[DD-RSH-CAM] Na6Nb5SbF36 in P1: calculated band gap by DD-RSH-CAM = 12.09 eV
[DD-RSH-CAM] BaS₃ in No. 113: calculated band gap by DD-RSH-CAM = 2.98 eV; vs expt.: BaS3 (P-421m): optical gap 2.6 eV (give or take 0.1, at room temperature, from a Tauc plot of transmittance, on a polycrystalline film)